CdAuSb in F-43m by HSE06 → calculated band-gap energy 0.00 eV
Sb(SeO3)F in P21/m by HSE06 → calculated band-gap energy 4.81 eV
Pt3Pd2Sb2 in C2/m by HSE06 → calculated band-gap energy 0.00 eV
La5Ir3Al2 in I213 by r2SCAN → calculated band-gap energy 0.00 eV
AgRh5Mg6 in Cmmm by r2SCAN → calculated band-gap energy 0.00 eV
Pa3K4Si4O17 in C2/m by HSE06 → calculated band-gap energy 0.85 eV
demicheleite-(I) (BiSI) in Pnma by r2SCAN0 → calculated band-gap energy 3.46 eV; vs observed: band gap 1.51 eV (powder, diffuse reflectance)
sodalite-type Mg4P6N12S by GW (G₀W₀@r2SCAN) → calculated band-gap energy 7.12 eV
Al2Ir in P-62m by HSE03 → calculated band-gap energy 0.00 eV
ThSi2-type YSi2 in I41/amd, +3% biaxial strain in the (110) plane, other dimensions held by HSE06 → calculated band-gap energy 0.00 eV; vs observed: unstrained YSi2 (phase not stated): band gap 0 eV (metallic, no gap)
U2PH2Se in P-3m1 by HSE06 → calculated band-gap energy 0.00 eV
MnFeSe2 in P-4m2 by HSE06 → calculated band-gap energy 0.00 eV
In5P2N2Sb in Cm by r2SCAN+SOC → calculated band-gap energy 0.00 eV
ordered Mg0.75Cd0.25Se in P-43m by GW (G₀W₀@r2SCAN) → calculated band-gap energy 3.79 eV
SnNi2Nb in Fm-3m, (1 1 0) face, thickness t = 10.8 Å by HSE12s → calculated band-gap energy 0.00 eV; vs observed: bulk SnNi2Nb (Fm-3m): band gap 0 eV (a metal, no gap)
ordered PbMgS0.5Se1.5 in P4mm, (110) biaxial strain, ε∥ = +3%, ε⊥ = 0 by M06-SX → calculated band-gap energy 1.67 eV
MoMn2CaBa4O12 in R3m by HSE06 → calculated band-gap energy 3.34 eV
Au2MgF8 in C2/m, -3% equibiaxial strain in (001) by TASK → calculated band-gap energy 2.48 eV
PtLaAsO6 in P312, same cell size and shape as LaPtSbO6 by r2SCAN → calculated band-gap energy 2.45 eV
Ga5N2As3 in R3m, at 3 GPa by r2SCAN+D3(BJ)-ATM → calculated band-gap energy 0.00 eV
VTe2 in P-3m1 by HISS → calculated band-gap energy 0.00 eV
PbBiPO6 in P312, on the lattice of BaBiPO6 by CAM-B3LYP → calculated band-gap energy 5.18 eV
BiPbNaS3 in P21/m by HSE06 → calculated band-gap energy 1.66 eV
ScYTeSe in R3m by r2SCAN → calculated band-gap energy 0.00 eV